TlBiS<sub>2</sub> (201) in C2/m by r2SCAN => surface formation energy 0.2 J m-2
MgZr2Ga in P4/mmm by r2SCAN => cell parameter a 4.354 Å, c-axis lattice parameter 4.211 Å, density 5.752 g/cm^3, average nearest-neighbor distance ⟨d<sub>NN</sub>⟩ 3.028 Å
Cs3Rb2AuBi2 in R-3m by r2SCAN+rVV10 shifted to the HSE06 gap => static refractive index n(0) 2.76, clamped-ion dielectric permittivity ε(∞) 7.59, refractive index n (λ = 589 nm) 3.94, double refraction at long wavelengths 0.562, birefringence (λ = 589 nm) 2.013, direct absorption onset at α = 1 μm⁻¹ 1.67 eV
Zr<sub>3</sub>NiIr<sub>2</sub>In<sub>2</sub>Al in Amm2, Ir-193 Moessbauer spectrometry by r2SCAN => Ir IS vs. Ir metal 1.40 mm/s
Ba<sub>2</sub>Ta<sub>6</sub>O<sub>15</sub>(SeO<sub>3</sub>)<sub>2</sub> in C2/m by r2SCAN => clamped-ion dielectric permittivity ε(∞) 4.23, vibrational part of the static dielectric constant 22.5, refractive index 2.06, Δn 0.119, sub-gap reflectivity R 0.120, α<sub>e</sub> 55.7 Å³ per formula unit
InSnSb in P63mc, (11-20) surface, 4.2 Å film by HSE06 => calculated band-gap energy 0.0 eV
CaAu<sub>4</sub>Al<sub>8</sub>Si in P4mm, substitutional Pt on the Au site (PtAu) (site 4 of 4), 1 of 8 replaced by r2SCAN+SOC (remark: doubtful: it includes the strain energy of another functional's geometry) => substitution energy E<sub>sub</sub> -1.0 eV
MoRu<sub>4</sub>Al<sub>3</sub> in Cmmm, Cmmm chemical order, 33% hetero-pairs by r2SCAN => density 8.821 g/cm^3, average nearest-neighbor distance ⟨d<sub>NN</sub>⟩ 2.600 Å
Fd-3m MgAl2O4(100) on P42/nmc ZrO2(001) by r2SCAN+rVV10 => shortest distance across the interface 1.81 Å
Al4N2PAs in Cm by optPBE-vdW => volume 16 A^3/atom
Cu2CdSiSe3S in Cm, F on S's site, in the growth that favours it most by r2SCAN with HSE06 band edges => formation energy at the VBM for charge state +1 0.68 eV, formation energy at the VBM for charge state -1 3.72 eV
NaSn(HPO4)F in Pnma by r2SCAN+rVV10 and r2SCAN => α<sub>e</sub> 6.03, Fröhlich coupling constant α for holes 6.88, average ħω_LO 39 meV
Ti<sub>2</sub>MnNiIr<sub>2</sub>Ga<sub>2</sub> in P-4m2 by r2SCAN => modulus of the manganese nuclear quadrupole coupling e²Qq/h 14.6 MHz, highest NQR transition frequency for Mn 4.37 MHz, principal EFG component V<sub>zz</sub> at the Ni site -2.59 ×10²¹ V/m², nickel electric field gradient (EFG) asymmetry parameter 0.00, modulus of the nickel nuclear quadrupole coupling e²Qq/h 10.1 MHz, highest NQR transition frequency for Ni 5.07 MHz
Tl3Bi2Cl9 in P321 by r2SCAN shifted to the HSE06 gap+SOC => direct absorption onset at α = 1 μm⁻¹ 2.99 eV, calculated offset of the absorption onset above the band gap 0.21 eV, direct absorption onset at α = 10 μm⁻¹ 3.20 eV, direct-transition absorption coefficient α(589 nm) 0.00 per μm, limiting efficiency of a 0.5-micrometre-thick solar cell based on the direct absorption spectrum 4.3 %
LiMgCoF<sub>6</sub> in P4<sub>2</sub>nm by r2SCAN+U => enthalpy of formation -3.0 eV atom⁻¹
Mo<sub>2</sub>C in P-3m1 by r2SCAN => principal EFG component V<sub>zz</sub> at the Mo site -3.54 ×10²¹ V/m², molybdenum electric field gradient (EFG) asymmetry parameter 0.00, modulus of the molybdenum nuclear quadrupole coupling e²Qq/h 1.88 MHz, highest NQR transition frequency for Mo 0.565 MHz, principal EFG component V<sub>zz</sub> at the C site 0.01 ×10²¹ V/m²
Ti4PtLi in P4/mmm by HSE06 (remark: doubtful: it relaxed to a cell whose proportions differ from the given one's by over 8%) => volume 17 A^3/atom
GeP in R-3m, free-standing 2D crystal, number of layers: 2 by HISS => calculated direct band gap 2.747 eV; vs experiment: bulk GeP (C2/m): band gap 0.9 eV
CoGaSn in F-43m, Zn substituting for Ga, 1 in 8 by PBEsol => substitution energy E<sub>sub</sub> 0.4 eV
Fe<sub>3</sub>CoAl<sub>4</sub> (104) in P4/mmm by RPBE => DFT (RPBE) adsorption energy for O* -1.11 eV, DFT (RPBE) adsorption energy for C* 1.57 eV, carbon adsorption energy minus oxygen adsorption energy calculated with the RPBE functional 2.68 eV
Bi2WO6 in Aea2 by r2SCAN shifted to the HSE06 gap => static refractive index n(0) 2.34, clamped-ion dielectric permittivity ε(∞) 5.45, refractive index n (λ = 589 nm) 2.42, double refraction at long wavelengths 0.051, birefringence (λ = 589 nm) 0.064, Abbe no. 22
Bi<sub>2</sub>In<sub>4</sub>S<sub>9</sub> in P2<sub>1</sub>/m by r2SCAN+rVV10 and r2SCAN => dominant Raman mode frequency 264 1/cm, % of total integrated Raman intensity in the dominant peak 18, Raman efficiency dS/dΩ of the most intense line 2400 ×10⁻⁹ per cm per sr, spectrally integrated Raman efficiency (all bands) 14000 ×10⁻⁹ per cm per sr, average ion-clamped dielectric constant 8.12
SrLaCu2As2 in P-3m1, Ta substituting for Sr, 1 in 4 by HSE06 => substitution energy E<sub>sub</sub> 4.9 eV
LaGaO<sub>3</sub> in Pm-3m, hole carriers by r2SCAN+SOC => thermoelectric power at room temperature and a carrier density of 1e+18 cm⁻³ 854 uV/K, thermoelectric power at room temperature and a carrier density of 1e+19 cm⁻³ 656 uV/K, thermoelectric power at room temperature and a carrier density of 1e+20 cm⁻³ 458 uV/K, thermoelectric power at room temperature and a carrier density of 1e+21 cm⁻³ 262 uV/K